Simulation summary

Crystal & Space group & Case & observed & Functional & Result \\
\hline
Sr9Cu2Zn4O14 & C2/m & - & - & r²SCAN & molar heat capacity at constant volume at 50 K 136 J/(mol K); molar heat capacity at constant volume at 100 K 334 J/(mol K); molar heat capacity at constant volume at 200 K 536 J/(mol K); molar heat capacity at constant volume at 298 K 621 J/(mol K); molar heat capacity at constant volume at 600 K 693 J/(mol K); molar heat capacity at constant volume at 1000 K 713 J/(mol K) \\
InYS$_{3}$ & Pnma, no. 62 & element: In & - & r2SCAN, harmonic, at constant volume & harmonic phonon specific heat C$_{ph}$ at 298 K using the r2SCAN functional 115.5 J/(mol K) \\
Zr$_{5}$Te & C2/m, no. 12 & - & - & r²SCAN & E$_{hull}$ 132 meV atom⁻¹; energy of cohesion 5.37 eV/atom; Fermi-level density of states 0.93 per eV per atom; bare Sommerfeld coefficient 13.20 mJ/(mol K²); density ρ 7.06 g/cm³; SOC-corrected formation energy -0.250 eV/atom \\
ZnRu$_{5}$Hf$_{2}$B$_{2}$ & P4/mbm, no. 127 & - & - & r²SCAN & E$_{hull}$ 0.0 meV atom⁻¹; energy of cohesion 6.40 eV/atom; Fermi-level density of states 0.69 per eV per atom; bare Sommerfeld coefficient 16.2 mJ/(mol K²); density ρ 11.98 g/cm³; SOC-corrected formation energy -0.601 eV/atom \\
Al$_{4}$Sc$_{2}$Sr$_{6}$O$_{15}$ & C2, no. 5 & - & - & r²SCAN & molar heat capacity at constant volume at 50 K 92 J/(mol K); molar heat capacity at constant volume at 100 K 240 J/(mol K); molar heat capacity at constant volume at 200 K 421 J/(mol K); molar heat capacity at constant volume at 298 K 516 J/(mol K); molar heat capacity at constant volume at 600 K 621 J/(mol K); molar heat capacity at constant volume at 1000 K 653 J/(mol K) \\
orthorhombic perovskite NbSrO$_{3}$(001) & - & 5.7 Å thick film & - & PBEsol+DMFT & coefficient of the T-linear term in the electronic heat capacity 7.335 mJ/(mol K²) \\
Ga$_{2}$Cu$_{13}$ & P$\bar{1}$, no. 2 & - & - & r²SCAN & E$_{hull}$ 13 meV atom⁻¹; energy of cohesion 3.80 eV/atom; Fermi-level density of states 0.29 per eV per atom; bare Sommerfeld coefficient 10.1 mJ/(mol K²); density ρ 9.03 g/cm³ \\
ZrHfSc$_{3}$ & C2/m, no. 12 & - & - & r²SCAN & E$_{hull}$ 65 meV atom⁻¹; energy of cohesion 4.77 eV/atom; Fermi-level density of states 1.33 per eV per atom; bare Sommerfeld coefficient 15.70 mJ/(mol K²); density ρ 5.62 g/cm³; SOC-corrected formation energy 0.053 eV/atom \\
NiTiY$_{2}$Si$_{2}$ & P$\bar{4}$m2, no. 115 & - & - & PBEsol+DMFT & coefficient of the T-linear term in the electronic heat capacity 29.352 mJ/(mol K²) \\
Co$_{2}$ReSi & Fm$\bar{3}$m, no. 225 & - & - & PBEsol+DMFT & coefficient of the T-linear term in the electronic heat capacity 20.432 mJ/(mol K²) \\
Sn$_{3}$Mo$_{4}$Ti$_{2}$C$_{3}$ & C2/c, no. 15 & - & - & r²SCAN & E$_{hull}$ 101 meV atom⁻¹; energy of cohesion 5.66 eV/atom; Fermi-level density of states 0.60 per eV per atom; bare Sommerfeld coefficient 16.9 mJ/(mol K²); density ρ 8.17 g/cm³; SOC-corrected formation energy -0.279 eV/atom \\
Ba4ScNb3O12 & Im-3m & - & - & r²SCAN & E$_{hull}$ 12 meV atom⁻¹; energy of cohesion 6.54 eV/atom; Fermi-level density of states 0.27 per eV per atom; bare Sommerfeld coefficient 12.6 mJ/(mol K²); density ρ 6.37 g/cm³ \\
LaPd4Zn2Al & R-3m & - & - & r²SCAN & E$_{hull}$ 56 meV atom⁻¹; energy of cohesion 4.08 eV/atom; Fermi-level density of states 0.42 per eV per atom; bare Sommerfeld coefficient 7.84 mJ/(mol K²); density ρ 8.64 g/cm³ \\
Au$_{2}$CuSr$_{8}$ & C2/m, no. 12 & - & - & r²SCAN & E$_{hull}$ 45 meV atom⁻¹; energy of cohesion 2.58 eV/atom; Fermi-level density of states 0.84 per eV per atom; bare Sommerfeld coefficient 21.7 mJ/(mol K²); density ρ 4.10 g/cm³; SOC-corrected formation energy -0.299 eV/atom \\
WRuAl2 & Cmcm & - & - & PBEsol+DMFT & coefficient of the T-linear term in the electronic heat capacity 8.224 mJ/(mol K²) \\
Al$_{2}$NiTi & Cmcm, no. 63 & - & - & PBEsol & wavenumber of the lowest-lying optical phonon at the Brillouin zone centre (negative if imaginary) 158.6 cm⁻¹; linear CTE α$_{avg}$ (300 K) 9.908 ppm/K; Gruneisen gamma at 300 K 1.560; constant-pressure heat capacity at 300 K 90.60 J/(mol K); entropy at 298.15 K 98.04 J/(mol K) \\
In$_{3}$NiLa & I4mm, no. 107 & - & - & r²SCAN & E$_{hull}$ 5 meV atom⁻¹; energy of cohesion 3.66 eV/atom; Fermi-level density of states 0.49 per eV per atom; bare Sommerfeld coefficient 5.75 mJ/(mol K²); density ρ 7.63 g/cm³ \\
Cd$_{3}$Ni$_{2}$ & P$\bar{3}$m1, no. 164 & - & - & PBEsol+DMFT & coefficient of the T-linear term in the electronic heat capacity 8.730 mJ/(mol K²) \\
FeSr$_{3}$N$_{3}$ & P6$_{3}$/m, no. 176 & - & - & r²SCAN & E$_{hull}$ 0.0 meV atom⁻¹; energy of cohesion 4.29 eV/atom; Fermi-level density of states 0.03 per eV per atom; bare Sommerfeld coefficient 0.49 mJ/(mol K²); density ρ 4.52 g/cm³ \\
ordered Ta$_{0.5}$Nb$_{0.5}$Co$_{2}$ & P$\bar{3}$m1, no. 164 & - & - & PBEsol+DMFT & coefficient of the T-linear term in the electronic heat capacity 19.215 mJ/(mol K²) \\
PrOBr (praseodymium oxide bromide) & P4/nmm, no. 129 & - & - & r2SCAN+rVV10 & molar heat capacity at constant volume at 50 K 21.9 J/(mol K); molar heat capacity at constant volume at 100 K 41.7 J/(mol K); molar heat capacity at constant volume at 200 K 59.1 J/(mol K); molar heat capacity at constant volume at 298 K 66.3 J/(mol K); molar heat capacity at constant volume at 600 K 72.3 J/(mol K); molar heat capacity at constant volume at 1000 K 73.8 J/(mol K) \\
Zn$_{3}$Ti & P6$_{3}$/mmc, no. 194 & - & - & PBEsol+DMFT & coefficient of the T-linear term in the electronic heat capacity 6.372 mJ/(mol K²) \\
Zn$_{2}$CaN$_{2}$ & P$\bar{3}$m1, no. 164 & - & - & r2SCAN, harmonic, at constant volume & harmonic phonon specific heat C$_{ph}$ at 298 K using the r2SCAN functional 104.0 J/(mol K) \\
In$_{4}$HgTe$_{3}$ & P2/c, no. 13 & - & - & r2SCAN+rVV10 & molar heat capacity at constant volume at 50 K 134.4 J/(mol K); molar heat capacity at constant volume at 100 K 179.2 J/(mol K); molar heat capacity at constant volume at 200 K 194.4 J/(mol K); molar heat capacity at constant volume at 298 K 196.8 J/(mol K); molar heat capacity at constant volume at 600 K 199.2 J/(mol K); molar heat capacity at constant volume at 1000 K 199.2 J/(mol K) \\
alpha-manganese(II) orthogermanate (Mn2GeO4) & - & - & - & r2SCAN+U & molar heat capacity at constant volume at 50 K 21.0 J/(mol K); molar heat capacity at constant volume at 100 K 60.9 J/(mol K); molar heat capacity at constant volume at 200 K 110.6 J/(mol K); molar heat capacity at constant volume at 298 K 135.8 J/(mol K); molar heat capacity at constant volume at 600 K 162.4 J/(mol K); molar heat capacity at constant volume at 1000 K 170.1 J/(mol K) \\
PtCo$_{8}$ & I4/mmm, no. 139 & same cell size and shape as Co$_{8}$Ni & - & PBEsol+DMFT & coefficient of the T-linear term in the electronic heat capacity 104.04 mJ/(mol K²) \\
Sn$_{4}$Ga$_{3}$ZnBa$_{2}$ & P$\bar{4}$m2, no. 115 & - & - & r²SCAN & E$_{hull}$ 29 meV atom⁻¹; energy of cohesion 3.15 eV/atom; Fermi-level density of states 0.23 per eV per atom; bare Sommerfeld coefficient 5.3 mJ/(mol K²); density ρ 6.32 g/cm³; SOC-corrected formation energy -0.436 eV/atom \\
Co$_{2}$Al$_{9}$ in which iron replaces 1 of 4 cobalt atoms & - & - & - & r²SCAN & relative formation volume -1.67 %; formation energy relative to the pure elements -0.254 eV/atom; energy above competing phases 0.0019 eV/atom \\
trigonal Bi$_{2}$Ge$_{2}$Te$_{5}$ & - & - & density 7.244 g/cm³ (trigonal, calculated from lattice parameters), formation enthalpy -210 kJ/mol (powder, 298 K, EMF of concentration cells) & r2SCAN+rVV10 & E$_{hull}$ 54 meV atom⁻¹; energy of cohesion 3.00 eV/atom; Fermi-level density of states 0.06 per eV per atom; bare Sommerfeld coefficient 1.26 mJ/(mol K²); density ρ 7.07 g/cm³; SOC-corrected formation energy -0.102 eV/atom \\
Ru$_{2}$YLa$_{3}$ & C2/m, no. 12 & - & - & r²SCAN & E$_{hull}$ 83 meV atom⁻¹; energy of cohesion 4.99 eV/atom; Fermi-level density of states 0.64 per eV per atom; bare Sommerfeld coefficient 9.00 mJ/(mol K²); density ρ 6.80 g/cm³ \\
CrAs$_{2}$ (chromium diarsenide) & P6$_{3}$/mmc, no. 194 & - & - & PBEsol+DMFT & coefficient of the T-linear term in the electronic heat capacity 1.656 mJ/(mol K²) \\
MgSn3Se4 & R-3m & - & - & r2SCAN+rVV10 & E$_{hull}$ 73 meV atom⁻¹; energy of cohesion 3.53 eV/atom; Fermi-level density of states 0.014 per eV per atom; bare Sommerfeld coefficient 0.24 mJ/(mol K²); density ρ 5.69 g/cm³; SOC-corrected formation energy -0.645 eV/atom \\